First-principles data

Compound; Symmetry; System; Functional; Remark; Result; measured
AgSbSeS; #216; -; DFT-r2SCAN; -; "density 6.27 g/cm³; cohesive energy 2.92 eV/atom"; -
AuPt2Mg3H3; #47; -; DFT-r2SCAN; -; "density 10.03 g/cm³; cohesive energy 3.47 eV/atom; states at Fermi level 0.19 per eV per atom"; -
Li4S2O4; #46; -; DFT-r2SCAN; -; "density 1.95 g/cm³; energy above competing phases 83 meV/atom; cohesive energy 4.16 eV/atom"; -
CsCl-type TlBr; -; -; DFT-r2SCAN; -; "density 7.39 g/cm³; cohesive energy 2.68 eV/atom"; density = 7.557 g/cm³ (cubic, 290.3 K), cohesive energy = 111.5 kcal/mol, or 2.418 eV per atom
normal spinel SnMg2O4; -; -; PBE+D3; doubtful; hole mass (harmonic mean over directions) 0.766 m_e; -
AlPN2; Pmn21; -; DFT-r2SCAN; -; formation energy -0.79 eV/atom; -
InCdLiS2; #156; -; DFT-PBEsol; -; volume 22.8 Å³/atom; -
Mn2OCl2; #139; -; r²SCAN+U+rVV10; -; net magnetic moment 0.00 μB/atom; -
NaPbSn; P-6m2; -; DFT-r2SCAN; -; net magnetic moment 0.00 μB/atom; -
LiTaO2; R3m; -; DFT-r2SCAN; -; volume 9.6 Å³/atom; -
CrO5Se; #15; -; r²SCAN+rVV10; -; "density 4.10 g/cm³; energy above competing phases 39 meV/atom; cohesive energy 4.22 eV/atom; states at Fermi level 0.06 per eV per atom"; -
Ti2N2ClBr; #160; 2D sheet, 3 layers; PBE+D3(BJ); -; cleavage energy 0.36 J/m2; -
PtK2Br6; #14; -; DFT-PBE; -; volume 33.2 Å³/atom; PtK2Br6 (Fm-3m): volume = 30.80 Å³/atom (diffraction)
MnW3B4; #44; -; DFT-PBEsol; -; "density 13.80 g/cm³; states at Fermi level 0.30 per eV per atom"; -
NbScMg2O6; #146; -; PBEsol, an upper bound; -; depth of the polar well 45.8 meV per atom; -
Rb2PbBi2; Ibam; no spin; DFT-r2SCAN; -; volume 47.7 Å³/atom; -
AcSbTe; #62; -; DFT-r2SCAN; -; "density 7.60 g/cm³; energy above competing phases 24 meV/atom; cohesive energy 4.24 eV/atom"; -
Pd; #225; -1.2% uniaxial strain along [001]; DFT-PBEsol; -; "resistivity from phonons at 300 K (in the basal plane) 8.088 μΩ cm; resistivity from phonons at 300 K (along c) 8.310 μΩ cm; electron-phonon coupling constant λ 0.344; electrons' mean free path at 300 K 7.570 nm"; "unstrained Pd (Fm-3m): resistivity = 11 μΩ cm (bulk); unstrained Pd (fcc, Fm-3m): resistivity = 10.8 μΩ cm (273 K)"
BaSbO3; #225; -; DFT-r2SCAN; -; "density 6.68 g/cm³; energy above competing phases 70 meV/atom; cohesive energy 4.82 eV/atom"; -
CrCaHO2; #136; -; r²SCAN+rVV10; -; "density 3.99 g/cm³; cohesive energy 4.93 eV/atom"; -
PdSe2; #15; -; r²SCAN+rVV10; -; formation energy -0.33 eV/atom; -
Mn4OS3; #160; -; DFT-PBE; -; volume 19.8 Å³/atom; -
arsenopyrite-type FeSbS; -; -; DFT-HSE06; -; computed least direct gap 1.70 eV; -
CdMgSi2P4; #7; -; DFT-r2SCAN; -; formation energy -0.41 eV/atom; -